crystal & symmetry & method & result & measured \\
\hline
Y$_2$CoC & Immm & r2SCAN+rVV10 & rigidity modulus 40.6 GPa; Young's modulus (Y) 102 GPa; Poisson's ratio (μ) 0.26; ρ 5.10 g cm⁻³; incompressibility K 66.1 GPa; universal anisotropy factor A$_U$ 1.4 & - \\
MgTiO$_3$ & P$\bar{1}$ & r²SCAN & rigidity modulus 33.5 GPa; Young's modulus (Y) 87.4 GPa; Poisson's ratio (μ) 0.31; ρ 2.81 g cm⁻³; incompressibility K 66.1 GPa; universal anisotropy factor A$_U$ 2.4 & MgTiO3 (R-3): bulk modulus 161 GPa (single crystal, high-pressure single-crystal X-ray diffraction); MgTiO3 (geikielite, ilmenite type, R-3): density 3.896 g/cm³ (299 K, X-ray diffraction) \\
Hf2Zr3Co2 & C2/m & r²SCAN & rigidity modulus 40.4 GPa; Young's modulus (Y) 108 GPa; Poisson's ratio (μ) 0.34; ρ 9.24 g cm⁻³; incompressibility K 109 GPa; universal anisotropy factor A$_U$ 0.83 & - \\
Ag2SiS3 & P21/c & r²SCAN & rigidity modulus 13.8 GPa; Young's modulus (Y) 37.3 GPa; Poisson's ratio (μ) 0.35; ρ 4.38 g cm⁻³; incompressibility K 41.3 GPa; universal anisotropy factor A$_U$ 0.19 & density 4.3988 g/cm³ (monoclinic, calculated from X-ray cell) \\
SrCaMgSi$_2$O$_7$ & P2$_1$ & r²SCAN & rigidity modulus 45 GPa; Young's modulus (Y) 116 GPa & - \\
Y$_5$Mg$_4$Al & P4/mmm & r²SCAN & rigidity modulus 29.8 GPa; Young's modulus (Y) 74.0 GPa; Poisson's ratio (μ) 0.24; ρ 3.53 g cm⁻³; incompressibility K 47.5 GPa; universal anisotropy factor A$_U$ 2.6 & - \\
Rb$_2$Be(SO$_4$)$_2$·2H$_2$O & P2$_1$/c & r²SCAN & rigidity modulus 13.1 GPa; Young's modulus (Y) 34.0 GPa; Poisson's ratio (μ) 0.30; ρ 2.72 g cm⁻³; incompressibility K 27.9 GPa; universal anisotropy factor A$_U$ 0.65 & density 2.722 g/cm³ (calculated from X-ray cell) \\
YPtIn & Pnma & r²SCAN & rigidity modulus 27 GPa; Young's modulus (Y) 75 GPa & - \\